Simulation summary

| Compound | Space group | System | Functional | Remark | Result | lab value |
|---|---|---|---|---|---|---|
| C24H34Cl4N2O4Ti | P-1, no. 2 | - | r2SCAN+rVV10 | - | 2p-projected electron count per N site in the occupied bands 3.5; mean energy of the filled nitrogen 2p states measured from the valence band edge -6.45 eV; 1s-projected electron count per H site in the occupied bands 0.7; mean energy of the filled hydrogen 1s states measured from the valence band edge -5.34 eV; 3d-projected electron count per Ti site in the occupied bands 2.1; mean energy of the filled titanium 3d states measured from the valence band edge -3.10 eV | - |
| Cu2O | C2/m, no. 12 | - | r2SCAN+U+rVV10 | - | bulk elastic modulus 64 GPa | Cu2O (Pn-3m): bulk modulus 105 GPa |
| P-3m1 Pr2O2Se(01-11) on P-4m2 AlInP2(001) [zincblende (100)] | - | - | r2SCAN+rVV10 with HSE06 band edges | 4f levels left out | VBO (Pr2O2Se − AlInP2) -0.70 eV; CBO (Pr2O2Se − AlInP2) 0.11 eV | - |
| Pd5Sb2Se2 | C2/m, no. 12 | - | DFT-r2SCAN | - | DOS at E_F with SOC 0.43 per eV per atom | - |
| MoTeO6 | R-3, no. 148 | T/K = 300 | DFT-r2SCAN | - | frequency below which phonons contribute 50% of κ_L 95 cm^-1; frequency below which phonons contribute 90% of κ_L 165 cm^-1 | - |
| YSc2Cu9 | R-3m, no. 166 | - | DFT-r2SCAN | - | average volume per atom 14.6 Å3/atom | - |
| amorphous Ta0.7La0.3O2.2/ML MoSe2 interface | - | - | r2SCAN with hybrid band edges | a learned potential made the glass; this method failed its lab check | ΔE_c (Ta0.7La0.3O2.2 relative to MoSe2) 1.493 eV; ΔE_v (hole barrier) 2.435 eV | - |
| Hf2Ti3In2 | C2/m | - | DFT-r2SCAN | - | computed E_g 0.00 eV | - |
| CrPt9Ag2 | P4/mmm | - | DFT-r2SCAN | doubtful | average volume per atom 15.4 Å3/atom | - |
| InPS4 | I222, no. 23 | - | vdW-DF-C09 | - | average volume per atom 24.3 Å3/atom | InPS4 (I-4): volume 23.87 Å³/atom (diffraction) |
| YScMg6 | P4/mmm, no. 123 | - | DFT-r2SCAN | - | C11 99.4 GPa; C12 -0.7 GPa; C13 34.1 GPa; C33 63.0 GPa; C44 49.8 GPa; C66 15.2 GPa | - |
| LaNb4O6 | P4/mmm | - | DFT-r2SCAN | - | bulk elastic modulus 217 GPa | - |
| KLiBaF4 | Cmcm | - | DFT-r2SCAN | - | formation energy relative to the convex hull 16 meV atom⁻¹; cohesive energy 4.67 eV/atom; mass density 4.13 g/cm^3 | - |
| ZrTiCo2 | Fm-3m, no. 225 | - | DFT-r2SCAN | - | Re(ε) at 633 nm 9.3; ε″(633 nm) 19 | - |
| CaLaPd4Sn2 | P-6m2, no. 187 | - | DFT-r2SCAN | - | ΔE_f -0.81 eV/atom | - |
| C10H7N3O | P-1, no. 2 | - | r2SCAN+rVV10 shifted to the HSE06 gap | - | computed absorption threshold measured from the band-gap energy 0.15 eV; photon energy at which the direct absorption coefficient reaches 10 μm⁻¹ 3.38 eV; absorption coefficient at 589 nm from direct transitions 0.00 per μm; ideal solar cell efficiency η (thickness L = 0.5 μm, direct absorption) 1.8 % | - |
| KSnSb | P63mc, no. 186 | mobile holes (h⁺) | r2SCAN + SOC | The undoped crystal's own electrons and holes change the coefficient by 10 μV/K or more up to 10¹⁸ per cm³ at 600 K and up to 10¹⁹ at 900 K, and the second set's often at heavier doping and lower temperature too. Those values, of which some even have their sign reversed, hang on the gap, and on giving electrons and holes the same relaxation time. r2SCAN usually makes a gap too narrow. HSE06 gives these bands a gap of 0.64 eV | thermoelectric power at 300 K and a carrier density of 1e+18 cm⁻³ 356 uV/K; thermoelectric power at 300 K and a carrier density of 1e+19 cm⁻³ 172 uV/K; thermoelectric power at 300 K and a carrier density of 1e+20 cm⁻³ 64 uV/K | - |
| cubic ScB12(100)/cubic ZrC(100) | - | - | r2SCAN+rVV10 | - | work of separation 3.19 J m-2; minimum interfacial distance 1.56 Å; contact potential difference 1.04 eV | - |
| Rb3YPu2O9 | P3m1, no. 156 | - | DFT-r2SCAN | - | electron mass m* in the basal (ab) plane 17 m0; electron m* (∥ c) 11 m0 | - |
| orthorhombic GeS | Pnma, no. 62 | +1.8% [010]/[001] shear strain | PBE0-1/3 | - | computed E_g 2.90 eV | unstrained GeS (Pnma): band gap 1.6 eV |
| CaGa2Se4 | Fddd, no. 70 | Ho substitutional on Ca, at (0.12, 0.12, 0.12) on Wyckoff site 8a, growth optimized to form this defect | r2SCAN with HSE06 band edges | - | formation energy (charge +1, Fermi level at VBM) -0.96 eV | - |
| L12 Ag3In | - | uniaxial strain ε = -1.2% along [110] | vdW-DF-cx | - | average volume per atom 18.1 Å3/atom | unstrained Ag3In (Pm-3m): volume 17.79 Å³/atom (diffraction) |
| Ce(TeO3)2 | P21/c | - | DFT-r2SCAN | - | formation energy relative to the convex hull 0.0 meV atom⁻¹; cohesive energy 4.79 eV/atom; mass density 5.86 g/cm^3; spin-orbit-corrected formation energy per atom -1.936 eV/atom | - |
| CaLa2F8 | C2/m, no. 12 | - | DFT-r2SCAN | - | formation energy relative to the convex hull 32 meV atom⁻¹; cohesive energy 5.95 eV/atom; mass density 5.28 g/cm^3 | - |
| PuTa6Cl18 | R-3 | - | r2SCAN+U | - | magnetic moment at the Pu site 4.73 μB; magnetic moment at the Ta site -0.06 μB | - |
| CaGe2F6 | C2/c, no. 15 | - | r2SCAN shifted to the HSE06 gap | - | photon energy at which the direct absorption coefficient reaches 1 μm⁻¹ 5.59 eV; computed absorption threshold measured from the band-gap energy 0.17 eV; photon energy at which the direct absorption coefficient reaches 10 μm⁻¹ 5.65 eV; absorption coefficient at 589 nm from direct transitions 0.00 per μm; ideal solar cell efficiency η (thickness L = 0.5 μm, direct absorption) 0.0 % | - |
| alpha-BiTaO4 | - | Bi self-interstitial, under the most favorable growth conditions for the defect | r2SCAN with HSE06 band edges | further charges may be stable | energy of defect formation with the Fermi level at the gap centre 2.25 eV | - |
| CaPd2PSi | I4mm, no. 107 | in the unit cell of CaPd2PAs | r2SCAN+rVV10 | - | average DOS within approximately ±0.2 eV of the Fermi level 0.424 states/eV per atom | - |
| CaIrO3-type Al2O3 | Cmcm, no. 63 | at p = 6 GPa | GLLB-SC | - | directional harmonic mean hole mass ⟨1/m_h*⟩⁻¹ 1.311 m0 | - |
| CsHf3SnBi4 | P6/mmm, no. 191 | spin-orbit: if heavy | the Boltzmann equation for a metal (on r2SCAN's electron-phonon coupling, with PBEsol's spin-orbit correction) | - | phonon-limited electrical resistivity at 300 K (r2SCAN, including any spin-orbit correction) 67.30 uOhm cm; minimum eigenvalue of the electron-phonon resistivity tensor ρ_e-ph at 300 K 45.43 uOhm cm; ρ_max/ρ_min over crystal directions 39.52; r2SCAN electron mean free path at 300 K, including any spin-orbit correction 4.3 nm; Drude relaxation time at 300 K (r2SCAN, with any spin-orbit correction) 8.7 fs; electrical resistivity of a square nanowire 8 nm wide at 300 K (r2SCAN, with any SOC correction) 58.7 uOhm cm | - |
| CaAuAl | P4/nmm, no. 129 | - | DFT-r2SCAN | - | average volume per atom 22.1 Å3/atom | - |
| RbDyS2 | R-3m, no. 166 | Fe substitutional on Dy, under the most favorable growth conditions for the defect | r2SCAN+rVV10 with HSE06 band edges | - | formation energy (charge +3, Fermi level at VBM) 1.33 eV; formation energy (charge +2, Fermi level at VBM) 1.09 eV; formation energy (charge +1, Fermi level at VBM) 1.24 eV; formation energy (charge 0, Fermi level at VBM) 1.61 eV; formation energy (charge -1, Fermi level at VBM) 3.45 eV; formation energy (charge -2, Fermi level at VBM) 6.72 eV | - |